Computed values

| crystal | symmetry | system | method | result | experimental value |
|---|---|---|---|---|---|
| ZrCl3 | P63/mcm | - | r2SCAN+rVV10 | ρ 3.13 g/cm^3; decomposition energy (negative if stable) 9 meV atom⁻¹; cohesive energy (E_coh) 4.59 eV atom⁻¹ | ZrCl3 (hexagonal): density = 3 g/cm³ |
| Al2SeS | P-6m2 | - | PBE+D3(BJ) | C13 10.25 GPa; C33 36.25 GPa; C44 9.17 GPa | - |
| Ga2V | P6/mmm, #191 | - | DFT-PBE | mean atomic volume 14.9 Å³/atom | - |
| KSmTe2 | R-3m | - | self-consistent phonons (a learned potential corrected by PBEsol, on DFT's structure as the potential relaxed it when warm) | vibrational free energy at 300 K (SCPH, PBEsol-corrected ML potential) -63.9 meV atom⁻¹; average atomic volume at 300 K calculated within SCPH on a PBEsol-corrected potential 35.95 Å³/atom; anharmonicity measure σ^A at 300 K (SCPH, structure relaxed with a PBEsol-corrected MLIP) 0.26 | - |
| CsTlF3 | Fm-3m | - | DFT-HSE06 | computed energy band gap 3.19 eV | - |
| Cr3Si-type Nb3Sb | - | - | DFT-PBEsol | bulk resistivity at room temperature 64.8 μΩ·cm | resistivity = 72 μΩ cm (single crystal, 300 K, four-probe ac) |
| NaAuI4O12 | C2, #5 | - | DFT-r2SCAN | net magnetic moment μ 0.00 μ_B/atom | - |
| Ni3Co2V4Si3 | C2, #5 | - | DFT-r2SCAN | elastic modulus (E) 340 GPa | - |
| potassium molybdate | Fd-3m, #227 | - | DFT-r2SCAN | computed energy band gap 5.03 eV | - |
| rutile tin dioxide | - | -1.5% biaxial strain in the (001) plane | DFT-PBEsol | directionally averaged hole effective mass (harmonic mean) 1.367 mₑ; G_H 88.89 GPa; Young's modulus (Voigt–Reuss–Hill average) 234.0 GPa; C11 250.3 GPa; C12 190.5 GPa | unstrained SnO2 (P42/mnm): shear modulus = 98 GPa (polycrystal, 293 K), Young's modulus = 263 GPa (298 K); unstrained SnO2 (cassiterite (rutile structure), P42/mnm): C11 = 261.7 GPa (298 K), C12 = 177.2 GPa (298 K) |
| CoScC2 | P4/nmm, #129 | - | r2SCAN+rVV10 | ρ 5.35 g/cm^3; decomposition energy (negative if stable) 2 meV atom⁻¹; cohesive energy (E_coh) 6.53 eV atom⁻¹; density of states at the Fermi level 0.11 per eV per atom | - |
| α-strontium metatantalate | - | - | DFT-r2SCAN | ρ 7.63 g/cm^3; decomposition energy (negative if stable) -30 meV atom⁻¹; cohesive energy (E_coh) 7.16 eV atom⁻¹ | - |
| Mo2AsB | P-6m2, #187 | - | PBEsol+SOC | DOS within ~0.2 eV of E_F 0.382 states/eV per atom; mean magnitude of the group velocity on the Fermi surface 4.300 10⁵ m/s | - |
| cadmium hydroxybromide | P63mc, #186 | - | r2SCAN+rVV10 | mean atomic volume 16.0 Å³/atom | - |
| sulvanite copper niobium selenide | P-43m, #215 | - | DFT-PBEsol | minimum optical phonon frequency ω_min at the Γ point (imaginary modes negative) 73.01 cm^-1; mean electronic dielectric constant ε_∞ 7.827; average κ_L at 300 K 6.083 W/m-K; isotropic average of the lattice thermal conductivity tensor at 300 K in the absence of isotopic disorder 6.188 W/m-K; mean long-wavelength refractive index 2.798; birefringence n_∥ − n_⊥ relative to the optic axis 0.000 | - |
| RhLaSi3 | I4mm, #107 | - | DFT-r2SCAN | enthalpy of formation -0.87 eV atom⁻¹ | - |
| ScCuSiSe4 | I-4, #82 | - | r2SCAN+rVV10 | mean atomic volume 24.0 Å³/atom | - |
| Y2C2Se | C2/m | - | r2SCAN+rVV10 | photon-energy span of the optically clear window above the lowest-lying plasmon mode 0.00 eV; width of the hyperbolic energy window 1.59 eV; C*_ab 12; L* colour parameter 68; redness (a*) -2; b* 11 | - |
| Lu2O3 | R-3c | - | DFT-HSE06 | computed energy band gap 5.86 eV | Lu2O3 (Ia-3): band gap = 5.5 eV |
| CuSe2Cl | P21/c | - | r2SCAN+rVV10, averaged at 300 K | mean hole effective mass m_h* 1.66 mₑ | - |
| TiThO4 | I41/amd, #141 | - | DFT-r2SCAN | mean atomic volume 14.9 Å³/atom | - |
| NiKBrCl2 | P4/mmm, #123 | - | r2SCAN linear response, Monte Carlo | linear-response Néel temperature T_N 490 K | - |
| RhAl | P3m1, #156 | - | MACE-MPA-0 (machine-learned potential) | mean atomic volume 14.6 Å³/atom | - |
| 9R-barium ruthenate | - | - | DFT-r2SCAN | enthalpy of formation -2.04 eV atom⁻¹ | - |